Simulation summary

Within DFT (r2SCAN), the (211) surface of Nb [Im-3m] (ending in Nb over Nb) is found to have an E_vac − E_F of 3.8 eV. Measurements on the (211) surface of Nb (Im-3m) find a work function of 4.45 eV ((211) face).

Cu₃KS₂ [C2/m, no. 12] was studied in RPBE, where its computed E_gap equals 0.5 eV. In the lab, Cu3KS2 (C2/m) shows a band gap of 1.46 eV (powder, UV-vis absorption).